DFT results

RbTmO2 (R-3m), interstitial O
functional: r2SCAN with HSE06 band edges
number of unpaired spins in charge state +1: 1
number of unpaired spins in charge state 0: 0.00
number of unpaired spins in charge state -1: 1
number of unpaired spins in charge state -2: 0.00

tetragonal HfSi<sub>5</sub>N<sub>8</sub> (No. 82)
functional: evGW0@r2SCAN
calculated direct gap E<sub>g</sub>,dir: 5.109 eV

tetragonal BaIn<sub>2</sub>Sb (No. 99), neutral indium vacancy, supercell size: 32 atoms
functional: r2SCAN+SOC
electronic density of states near the Fermi level (within about 0.4 eV): 0.251 states/eV per atom

tetragonal CaPt<sub>2</sub>GeSi (No. 129), (100)-oriented surface, 6.4 Å thick
functional: r2SCAN+SOC
electron work function: 4.13 eV

C11H12AgBrN2 (P-1)
functional: r2SCAN+rVV10
formation enthalpy: -0.04 eV atom⁻¹

Sc2Ir (Fd-3m)
functional: PBEsol
formation enthalpy: -0.74 eV atom⁻¹

trigonal Ru<sub>2</sub>NiAl<sub>3</sub> (No. 164)
functional: r2SCAN
electronic density of states near the Fermi level (within about 0.2 eV): 0.218 states/eV per atom

tetragonal ordered CoGa<sub>0.8</sub>Al<sub>0.2</sub> (No. 123), (101)-oriented surface, 11.1 Å thick
functional: r2SCAN
remark: doubtful
electron work function: 4.25 eV

InGaAs2 (I-42d), electrons
functional: r2SCAN + SOC
remark: The undoped crystal's own electrons and holes change the coefficient by 10 μV/K or more up to 10¹⁸ per cm³ at 900 K, and the second set's often at heavier doping and lower temperature too. Those values hang on the gap, and on giving electrons and holes the same relaxation time. r2SCAN usually makes a gap too narrow. HSE06 gives these bands a gap of 0.80 eV
maximum PF/τ at 300 K: 0.67 ×10¹⁰ W/(m K² s)
maximum PF/τ at 600 K: 2.3 ×10¹⁰ W/(m K² s)
maximum PF/τ at 900 K: 6.7 ×10¹⁰ W/(m K² s)

clinopyroxene CaZnGe<sub>2</sub>O<sub>6</sub>, germanium vacancy
functional: r2SCAN with HSE06 band edges
number of unpaired spins in charge state -4: 0.00

orthorhombic CrFe<sub>14</sub>Si (No. 65)
functional: r2SCAN
maximum local magnetic moment: 2.81 μ_B
saturation magnetization: 2.05 T
unsigned degree of spin polarisation at E<sub>F</sub>: 38 %

tetragonal Ba₂HFI₂ (No. 115)
functional: PBEsol
lowest ω<sub>opt</sub>(Γ) (< 0 if imaginary): 65.16 cm⁻¹
average high-frequency dielectric constant: 4.382
directionally averaged long-wavelength refractive index: 2.093
signed birefringence (n<sub>ε</sub> − n<sub>ω</sub>): -0.003

monoclinic CsLa<sub>3</sub>SnTe<sub>3</sub> (No. 11)
functional: r2SCAN
elastic shear modulus: 20 GPa
modulus of elasticity: 50 GPa

V2Fe (Fddd)
functional: WC
electronic density of states near the Fermi level (within about 0.2 eV): 0.890 states/eV per atom

tetragonal YNb<sub>2</sub>Si<sub>2</sub> (No. 139)
functional: r2SCAN
real part of the dielectric function at 633 nm: 6.7
ε<sub>2</sub> at 633 nm: 25

monoclinic Ba<sub>2</sub>Ag<sub>2</sub>HfSe<sub>5</sub> (No. 12)
functional: HSE06 + SOC
thermoelectric power of the undoped crystal at 600 K: -30 μV/K
thermoelectric power of the undoped crystal at 900 K: -78 μV/K

orthorhombic TiNbCu<sub>4</sub>Al<sub>2</sub> (No. 25)
functional: r2SCAN
density: 6.706 g/cc
average nearest-neighbor distance: 2.636 Å
cell parameter a: 3.750 Å
lattice constant b: 3.811 Å
cell length c: 7.778 Å
⟨d<sub>NN</sub>⟩ (Cu site, 12-fold coordination): 2.683 Å

cubic Na<sub>2</sub>PtH<sub>6</sub> (No. 225)
functional: r2SCAN
slope of E<sub>g</sub> versus pressure: -72.0 meV/GPa
calculated change in band gap per unit volumetric strain: 1.86 eV
calculated direct-gap volume deformation potential a<sub>V</sub>: 0.43 eV
B: 25.9 GPa

trigonal Li<sub>13</sub>Sn<sub>5</sub> (No. 164)
functional: r2SCAN
volume per atom: 18.0 Å³/atom
experiment: volume = 18.20 Å³/atom (diffraction)

trigonal DyH<sub>3</sub> (No. 165), hole carriers
functional: HSE06
thermoelectric power (TEP) at 900 K with doping of 1e+18 per cubic centimetre: 45 μV/K
thermoelectric power (TEP) at 900 K with doping of 1e+19 per cubic centimetre: 164 μV/K
thermoelectric power (TEP) at 900 K with doping of 1e+20 per cubic centimetre: 123 μV/K

Zr3Si3N8 (R-3m)
functional: MACE-MPA-0 (machine-learned potential)
lowest ω<sub>opt</sub>(Γ) (< 0 if imaginary): 108.0 cm⁻¹

triclinic C<sub>20</sub>H<sub>22</sub>F<sub>6</sub>S<sub>2</sub>Sb (No. 2)
functional: r2SCAN+rVV10
H 1s orbital occupancy per atom: 0.7
barycentre of the filled part of the H 1s band referenced to the valence band edge E<sub>v</sub>: -5.22 eV
S 3p orbital occupancy per atom: 3.7
barycentre of the filled part of the S 3p band referenced to the valence band edge E<sub>v</sub>: -3.91 eV
F 2p orbital occupancy per atom: 5.6
barycentre of the filled part of the F 2p band referenced to the valence band edge E<sub>v</sub>: -4.80 eV

rhombohedral GaGeSe (No. 166), temperature: 600 K
functional: r2SCAN+rVV10
median speed of heat-carrying phonons along the lowest-κ direction: 1.3 km/s
median lifetime of phonons carrying heat along the worst-conducting direction: 90 ps

orthorhombic MgFeAlO<sub>4</sub> (No. 74)
functional: LC-ωPBE
calculated maximum gap around the Fermi energy: 9.665 eV
calculated energy of the lowest unoccupied state relative to the highest occupied state: 9.665 eV
maximum site-projected spin moment: 4.170 μ_B